Crystal, Space group, Case, Theory, Remark, Result, experiment
orthorhombic Al₆Sr₂O₁₁, "Pnnm, #58", "oxygen vacancy, site 8h at 0.15 0.95 0.16, in the growth that favours it most", r²SCAN with HSE06 band edges, further charges may be stable, formation energy with Fermi level at valence band top (charge +2) -5.54 eV; formation energy with Fermi level at valence band top (charge +1) -2.40 eV; formation energy with Fermi level at valence band top (charge 0) 1.31 eV, -
cubic Mg₃Sc, "Fm3̄m, #225", -, r2SCAN meta-GGA, -, mean energy of a set of vacancies 0.72 eV, -
monoclinic Cu₃BaSb₂, "C2/m, #12", -, r2SCAN meta-GGA, -, volume 22.4 Å³/atom, -
orthorhombic Al₂MgO₄, "Cmcm, #63", chromium substituting for magnesium, r²SCAN with HSE06 band edges, -, transition level above valence band (+2/+1) 1.13 eV; transition level below conduction band (+2/+1) 5.99 eV; transition level above valence band (+1/0) 3.85 eV; transition level below conduction band (+1/0) 3.27 eV, -
cubic Fe₂Cd₂O₇, "Fd3̄m, #227", -, HSE06 hybrid DFT, -, sizes of the largest moments within atomic spheres (Fe) 2.81 μB, -
orthorhombic La₂BaTe₄, "Cmcm, #63", "(100) facet, La2BaTe4-terminated, with La2BaTe4 beneath, from the bulk band edges", r²SCAN+rVV10, -, surface electron affinity 4.28 eV, -
cubic Cd₃MgS₄, "P4̄3m, #215", "(110) facet, Cd₂S₂-terminated, with MgCdS₂ beneath, from the bulk band edges", r²SCAN+rVV10, -, surface ionization energy 6.59 eV, -
triclinic CaC₂O₄·3H₂O, "P1̄, #2", -, r²SCAN+rVV10, without LO-TO splitting, highest zone-center phonon frequency 3609 cm-1, -
AcPtI, -, "neutral Ac vacancy in a sheet, 24-atom cell", r²SCAN+rVV10, doubtful, net spin moment of the cell 0.310 μB; largest spin moment on one atom 0.041 μB, -
Y4RhCu2Zn, R-3m, -, r2SCAN meta-GGA, -, nearest neighbours (Y–Rh) 2.91 Å; nearest neighbours (Y–Cu) 2.95 Å; nearest neighbours (Y–Zn) 3.04 Å, -
orthorhombic Rb₂P₂S₆, "Immm, #71", mobile electrons, HSE06 with spin–orbit coupling, -, Seebeck coefficient at 600 K (doping 1e+18 per cm³) -655 μV/K; Seebeck coefficient at 600 K (doping 1e+19 per cm³) -457 μV/K; Seebeck coefficient at 600 K (doping 1e+20 per cm³) -262 μV/K; Seebeck coefficient at 600 K (doping 1e+21 per cm³) -86 μV/K, -
cubic TiInAu₃Te₄, "P4̄3m, #215", -, r²SCAN and r²SCAN+rVV10, -, static dielectric constant 15.4, -
tetragonal Cr₃P, "I4̄, #82", -, r2SCAN meta-GGA, -, elastic constant (C11) 222 GPa; elastic constant (C12) 63.6 GPa; elastic constant (C13) 43.6 GPa; elastic constant (C33) 238 GPa; elastic constant (C44) 98.0 GPa; elastic constant (C66) 98.4 GPa, -
SrSc2(SeO3)4, P-1, -, r2SCAN meta-GGA, -, bulk over shear modulus 2.04; longitudinal sound speed 4.40 km/s; transverse sound speed 2.39 km/s; mean sound speed 2.67 km/s; Debye temperature 321 K; minimum lattice thermal conductivity 0.83 W/(m K), -
hexagonal InAuTb, "P6̄2m, #189", -, r2SCAN meta-GGA, "metallic, and in good metals electrons carry most of the heat", bulk over shear modulus 2.31; longitudinal sound speed 3.60 km/s; transverse sound speed 1.88 km/s; mean sound speed 2.11 km/s; Debye temperature 221 K; minimum lattice thermal conductivity 0.51 W/(m K), -
FeNiGaAl, Pmmm, -, r2SCAN meta-GGA, -, interband ε2 (3 eV) 11; interband ε2 (5 eV) 8.1, -
tetragonal NbWSi₄, "P4/nmm, #129", -, HSE06 hybrid DFT, -, density of states within about 0.4 eV of the Fermi level 0.184 states/eV per atom, -
V2Mo2S4TeSe3, Pm, -, TM, -, density of states within about 0.4 eV of the Fermi level 0.278 states/eV per atom; spin polarisation near the Fermi level -37.02 %; largest spin moment on one atom 0.840 μB, -
monoclinic Sn₃Se₄, "C2/m, #12", -, r²SCAN+rVV10, -, shear modulus 13.7 GPa; Young's modulus 37.4 GPa; Poisson ratio 0.37; density 5.80 g/cm³; hydrostatic bulk modulus 46.1 GPa; universal anisotropy index 2.0, -
alpha-PbO2-type GeO₂, -, -, SCAN, -, formation energy -1.77 eV/atom, "GeO2 (β, trigonal, P3121): formation enthalpy = -1.92 eV/atom"
monoclinic Al₂Ag₂Te₃S, "C2, #5", "tellurium vacancy, site 2a at 0 0.7 0, in the growth that favours it most", r²SCAN+rVV10 with HSE06 band edges, -, formation energy with Fermi level in mid gap 2.21 eV, -
ZrInSn2, P4/mmm, -, r2SCAN meta-GGA, -, resistivity times mean free path along worst axis 14.7 ×10⁻¹⁶ Ω m², -
monoclinic LiCd₂Se₂O₇H, "P2₁/c, #14", -, r2SCAN meta-GGA, -, energy above hull 0.0 meV/atom; cohesive energy 3.66 eV/atom; density 4.86 g/cm³, -
CoTeBr, R3m, -, rVV10, -, elastic constant C44 7.44 GPa; Poisson's ratio (Hill average) 0.293, -
CaRu2Al10, Cmcm, -, r2SCAN meta-GGA, -, volume 16.2 Å³/atom, -
FeGa2S4, P-3m1, spins ferromagnetic, r²SCAN+rVV10, -, volume 19.9 Å³/atom, FeGa2S4 (P-3m1): volume = 19.91 Å³/atom (diffraction)
tetragonal Ga₂AuRh₂, "P4/mbm, #127", -, r2SCAN meta-GGA, -, states at Fermi level with spin-orbit coupling 0.42 per eV per atom, -
tetragonal Al₂PdY₃, "P4/mmm, #123", -, r2SCAN meta-GGA, -, states at the Fermi level per eV per atom of its element (Y 4d) 0.41; states at the Fermi level per eV per atom of its element (Pd 4d) 0.16; states at the Fermi level per eV per atom of its element (Al 3p) 0.24, -
"NbIr₃(100)/Cu(100) junction, lattice match 2", -, -, r²SCAN+rVV10, -, work of separation 4.06 J/m²; shortest distance across 2.42 Å; contact potential 0.487 eV, -
orthorhombic Al₅As₃S₃, "Pmm2, #25", "manganese substituting for aluminum, site 2h at 0.5 0.18 0.5, in the growth that favours it most", r²SCAN with HSE06 band edges, -, formation energy with Fermi level at valence band top (charge -1) 1.89 eV; formation energy with Fermi level at valence band top (charge -2) 4.85 eV, -
hexagonal AlZr₄C₂Sb, "P6̄m2, #187", -, r2SCAN meta-GGA, -, elastic constant (C11) 228 GPa; elastic constant (C12) 88.4 GPa; elastic constant (C13) 82.9 GPa; elastic constant (C33) 245 GPa; elastic constant (C44) 97.0 GPa, -
monoclinic Hf₄S₅Te₃, "Pm, #6", -, r²SCAN+D3(BJ), -, lowest optical phonon at the zone centre (negative if imaginary) 17.35 cm⁻¹, -